Simulation summary

TlCuFeF6 in C2 was studied in r2SCAN+U, where its V<sub>zz</sub> at the Tl nucleus equals -6.27 ×10²¹ V/m², its thallium electric field gradient (EFG) asymmetry parameter equals 0.36, its V<sub>zz</sub> at the Cu nucleus equals -25.4 ×10²¹ V/m², its copper electric field gradient (EFG) asymmetry parameter equals 0.07, its Cu quadrupolar coupling magnitude equals 135 MHz and its Cu NQR frequency ν<sub>NQR</sub> (highest line) equals 67.7 MHz.
Sb replacing Sn in wurtzite-stannite Ag<sub>2</sub>HgSnSe<sub>4</sub> (at the chemical potential limit most favorable to the defect) was studied in r2SCAN+rVV10 with HSE06 band edges (remark: further charges may be stable), where its defect formation energy at mid-gap equals 0.39 eV.
Interstitial Sb in BaAgSb in No. 194 was studied in r2SCAN+rVV10 with HSE06 band edges (remark: further charges may be stable), where its charge-state transition level (0/-) referenced to the VBM equals 0.01 eV, its charge-state transition level (0/-) under the CBM equals 0.50 eV, its charge-state transition level (-/2-) referenced to the VBM equals 0.41 eV and its charge-state transition level (-/2-) under the CBM equals 0.09 eV.
Within r2SCAN with HSE06 band edges, a vacancy on the Mg sublattice in chalcopyrite magnesium silicon phosphide in No. 122 is found to have a charge-state transition level (4+/3+) referenced to the VBM of 0.28 eV, a charge-state transition level (4+/3+) under the CBM of 1.73 eV, a charge-state transition level (3+/2+) referenced to the VBM of 0.34 eV, a charge-state transition level (3+/2+) under the CBM of 1.66 eV, a charge-state transition level (-/2-) referenced to the VBM of 1.14 eV and a charge-state transition level (-/2-) under the CBM of 0.86 eV.
Tl<sub>4</sub>Ta<sub>2</sub>S<sub>11</sub> in No. 2 was studied in rev-vdW-DF2, where its average volume per atom equals 25.8 Å^3/atom. In the lab, it shows a volume of 25.74 Å³/atom (diffraction).
SrV2PdSe8 in P-3 was studied in PBEsol (remark: doubtful: the gap is so narrow that the bands may be inverted), where its directionally averaged hole effective mass (harmonic mean) equals 0.736 m_e.
Electrons in Ga3BN4 in Cm was studied in r2SCAN+SOC, where its Seebeck coefficient S at T = 600 K and doping concentration 1e+18 cm⁻³ equals -419 μV/K, its Seebeck coefficient S at T = 600 K and doping concentration 1e+19 cm⁻³ equals -228 μV/K and its Seebeck coefficient S at T = 600 K and doping concentration 1e+20 cm⁻³ equals -79 μV/K.
Within DSH, Mg2SnSiN4 in I-42m (+1% uniaxial strain along [001]) is found to have a strong-absorption onset (α = 10 μm⁻¹) of 4.732 eV, a R(589 nm) of 13.04 %, an optical constant n at 589 nm of 2.130, a k (589 nm) of 0.000, an optical constant n at 193 nm of 2.820 and a k (193 nm) of 0.775.
Within isotropic Eliashberg theory in r2SCAN, SrPd<sub>2</sub>Ge in No. 166 is found to have a T<sub>c</sub> (isotropic Migdal–Eliashberg) of 1.0 K.
IrGaAl in No. 62 was studied in r2SCAN, where its formation enthalpy equals -0.67 eV/atom.
Within r2SCAN, LaIrIn5 in P4/mmm is found to have a ρ<sub>ab</sub> (phonon-limited, 300 K) of 13.51 μΩ·cm, a phonon-limited electrical resistivity ρ<sub>c</sub> at room temperature of 20.54 μΩ·cm, an electron-phonon coupling parameter of 0.289 and a mean free path l<sub>e</sub> of conduction electrons at room temperature of 12.30 nm.
Within r2SCAN, a (10-11)-oriented Lu<sub>2</sub>CoAl<sub>3</sub> surface in No. 194 (terminated by 2 Al, with Co beneath) is found to have a vacuum work function of 4.38 eV.
β-copper gallium oxide (under biaxial strain of -2.4% in the (010) plane) was studied in TASK, where its calculated band gap equals 0.28 eV. Measurements on unstrained CuGaO2 (Pna21) find a band gap of 1.47 eV (powder, diffuse reflectance absorption edge).
K4ZnBi2 in C2221 was studied in r2SCAN+rVV10, where its m<sub>e</sub>* along c equals 0.15 m_e, its effective mass of electrons along the crystallographic a axis equals 0.19 m_e and its conduction-band effective mass along b equals 0.20 m_e.
Ca2ScWO6 in C2/m was studied in r2SCAN+U, where its stiffness coefficient c<sub>46</sub> equals -13.8 GPa.
Within HSE06, Cr2Mn in Cmcm (+1.6% biaxial strain in the (010) plane) is found to have a calculated band gap of 0.00 eV.
Within r2SCAN, silver hexafluorotitanate in No. 162 (remark: elastically unstable) is found to have a ρ<sub>calc</sub> of 4.83 g/cc.
Within r2SCAN, LaRhPF in P4/nmm is found to have a formation enthalpy of -2.36 eV/atom.
Within r2SCAN, Sm<sub>2</sub>Mo<sub>2</sub>C<sub>3</sub> in No. 12 is found to have a 450 nm reflectance of 40 %, a 550 nm reflectance of 42 %, a 633 nm reflectance of 41 % and a 650 nm reflectance of 42 %.
Within r2SCAN, a (100)-oriented MgAc<sub>2</sub>O<sub>4</sub> surface in No. 139 (t<sub>film</sub> = 5.9 Å) is found to have a conduction band minimum below the vacuum level of 1.69 eV.
Ca<sub>5</sub>Zn<sub>2</sub>Sn in No. 140 was studied in r2SCAN, where its μ<sub>0M</sub> equals 0.019 T and its spin polarization ratio at the Fermi level equals 22 %.
Mg<sub>2</sub>Hg in No. 62 was studied in r2SCAN, where its net magnetization equals 0.00 μB per atom.
Within HSE06, Ag replacing Bi in dreyerite (bismuth vanadate) (1 out of 8) is found to have a substitutional energy of 6.15 eV.
Ir<sub>3</sub>Zn in No. 44 was studied in r2SCAN, where its density of states at the Fermi level equals 0.44 per eV per atom.